Simulation summary

formula; symmetry; case; theory; cell volume per atom [Å^3/atom]; expt.
hexagonal Mn3Ge; P63/mmc; +2.4% biaxial strain in the (11-20) plane; PBEsol; 11.8; -
AlSi6; R-3m; -; r2SCAN; 20.4; -
FeRh4Ge3; P4/mmm; -; PET-OMat-S (machine-learned potential); 14.2; -
MnCoIr2; Pmma; -; r2SCAN; 13.2; -
SrLaMnNbO6; Pc; -; r2SCAN+U; 13.2; -
ZrSn2Se4Te2; P3m1; -; LDA; 26.2; -
Y(IO3)3; P21/c; -; r2SCAN; 15.2; -
Cs2InCl5; I4mm; -; r2SCAN; 36.4; -
sarcopside-type trinickel bis(orthophosphate); -; -; r2SCAN+U; 10.7; volume 10.65 Å³/atom (diffraction)
zinc-blende SiGe; F-43m; +0.75% uniaxial strain along [110]; PBEsol; 21.3; -
Ir8Ag; I4/mmm; -; HSE06; 14.7; -
W6Ni7; R-3m; (0001) biaxial strain, ε = +1.5%; PET-OMat-S (machine-learned potential); 13.2; -